Computed values

O$_{5}$TiV$_{2}$ in Cmcm, no. 63, at the lattice parameters of Al$_{2}$TiO$_{5}$ by PBEsol → net magnetic moment 0.50 μB/atom
ordered SrSe$_{0.75}$S$_{0.25}$ in R-3m, no. 166 by r2SCAN+rVV10 → rms displacement at 298 K (Sr, c) 0.094 Å, rms displacement at 298 K (Sr, perpendicular to c) 0.093 Å, rms displacement at 298 K (Se, c) 0.093 Å, rms displacement at 298 K (Se, perpendicular to c) 0.093 Å, rms displacement at 298 K (S, c) 0.095 Å, rms displacement at 298 K (S, perpendicular to c) 0.094 Å
S$_{6}$ScY$_{3}$ in R-3, no. 148 by r2SCAN+rVV10 → net magnetic moment 0.00 μB/atom
Au$_{4}$Ga$_{2}$MgY in R-3m, no. 166 by r2SCAN → permittivity at 633 nm (ε1) -15, permittivity at 633 nm (ε2) 12
B$_{3}$O$_{9}$RbSr$_{4}$ in Ama2, no. 40, T = 600 K by r2SCAN → frequency below which heat is carried in 100 nm grains (50%) 47 cm-1, frequency below which heat is carried in 100 nm grains (90%) 213 cm-1
FeSb$_{3}$Sm in Pbcm, no. 57 by r2SCAN → volume 24.4 Å³/atom; vs expt.: volume 23.31 Å³/atom (298 K, diffraction)
Ni$_{2}$Si$_{4}$Y$_{3}$ in C2/m, no. 12 by r2SCAN → unscreened plasma energy of free electrons 3.15 eV, least unscreened plasma energy over polarisations 2.38 eV, lowest plasmon 16.16 eV, sunlight absorbed by an opaque piece 49 %, daylight through a 10 nm film 30 %, width of hyperbolic range 0.00 eV
B$_{2}$C$_{2}$Mo$_{3}$Zr in Amm2, no. 38 by r2SCAN → net magnetic moment 0.00 μB/atom